Simulation summary

Formula & Space group & Case & Theory & Remark & Result & expt. \\
\hline
trigonal Bi$_2$Sr$_5$Te$_2$Se$_6$ & P$\bar{3}$m1 & - & hybrid DFT (HSE06) & - & calculated min. direct gap 1.25 eV & - \\
orthorhombic Nb$_2$CoS$_4$ & Pnnm & - & hybrid DFT (HSE06) & - & calculated min. direct gap 0.33 eV & - \\
triclinic C$_9$H$_8$N$_2$O & P$\bar{1}$ & - & hybrid DFT (HSE06) & - & calculated min. direct gap 3.33 eV; calculated E$_{gap}$ with SO coupling 3.33 eV & - \\
triclinic W$_4$Nb$_3$La$_7$O$_{30}$ & P$\bar{1}$ & - & hybrid DFT (HSE06) & - & calculated min. direct gap 4.93 eV; density ρ 7.07 g/cc; formation energy with respect to competing phases 6 meV atom⁻¹ & - \\
orthorhombic VHgLiO$_4$ & Cmcm & - & hybrid DFT (HSE06) & - & calculated min. direct gap 3.09 eV & - \\
PbHoCuSe3 & Pnma & - & hybrid DFT (HSE06) & 4f levels left out & calculated min. direct gap 2.15 eV & - \\
orthorhombic AuCsP & Cmce & - & r²SCAN+rVV10 & - & calculated min. direct gap 1.52 eV; calculated E$_{gap}$ with SO coupling 0.97 eV & - \\
cubic K$_6$O$_5$PCl & F$\bar{4}$3m & - & DFT (r2SCAN) & - & calculated min. direct gap 2.42 eV & - \\
orthorhombic CeBaS$_3$ & Pnma & - & r²SCAN+rVV10 & - & calculated min. direct gap 1.37 eV & - \\
monoclinic MnCs$_2$P$_2$Se$_6$ & P2$_1$/c & - & r²SCAN+rVV10 & - & calculated min. direct gap 1.82 eV & band gap 2.19 eV (powder, 295 K, diffuse reflectance) \\
type-II clathrate silicon & - & - & DFT (r2SCAN) & - & calculated min. direct gap 1.53 eV & Si (diamond, Fd-3m): smallest direct gap 3.35 eV (0 K, at zone centre) \\
orthorhombic CdMg$_2$Se$_3$ & Cmc2$_1$ & - & r²SCANh & - & calculated min. direct gap 3.11 eV; density ρ 4.08 g/cc; formation energy with respect to competing phases 1 meV atom⁻¹ & - \\
wolframite-type iron tungstate & - & r2SCAN+U relaxed structure & r²SCANh & - & calculated min. direct gap 1.57 eV & - \\
Mo3Te2Se7Br10 & P-1 & - & hybrid DFT (HSE06) & - & calculated min. direct gap 2.45 eV; calculated E$_{gap}$ with SO coupling 2.32 eV; calculated spin-orbit-corrected direct band-gap energy 2.39 eV & - \\
C4H16Cl2CuN4O8 & P-1 & - & r²SCAN+U+rVV10 & - & calculated min. direct gap 3.41 eV & - \\
orthorhombic oxygen & Fmmm & - & hybrid DFT (HSE06) & - & calculated min. direct gap 4.41 eV & - \\
tetragonal MnLiP & P4/nmm & - & hybrid DFT (HSE06) & - & calculated min. direct gap 2.04 eV & - \\
SrRuF₅ & C2/c & - & hybrid DFT (HSE06) & - & calculated min. direct gap 2.68 eV & - \\
CdAl2GeAs4 & I-42m & - & hybrid DFT (HSE06) & - & calculated min. direct gap 1.77 eV & - \\
orthorhombic CoBaOS & Cmcm & - & hybrid DFT (HSE06) & - & calculated min. direct gap 3.22 eV & band gap 1.3 eV (single crystal, 295 K, optical conductivity from reflectance) \\
orthorhombic Au$_2$Ca$_2$O$_3$ & Pmma & - & DFT (r2SCAN) & - & calculated min. direct gap 1.01 eV & - \\
Tl4NpO5 & I4/m & - & hybrid DFT (HSE06) & - & calculated min. direct gap 2.48 eV; calculated E$_{gap}$ with SO coupling 2.05 eV & - \\
tetragonal EuBa$_3$Br$_4$F$_4$ & P4mm & - & hybrid DFT (HSE06) & - & calculated min. direct gap 3.32 eV & - \\
hexagonal GaInSe$_3$ & P6$_1$ & - & DFT (r2SCAN) & - & calculated min. direct gap 1.88 eV & - \\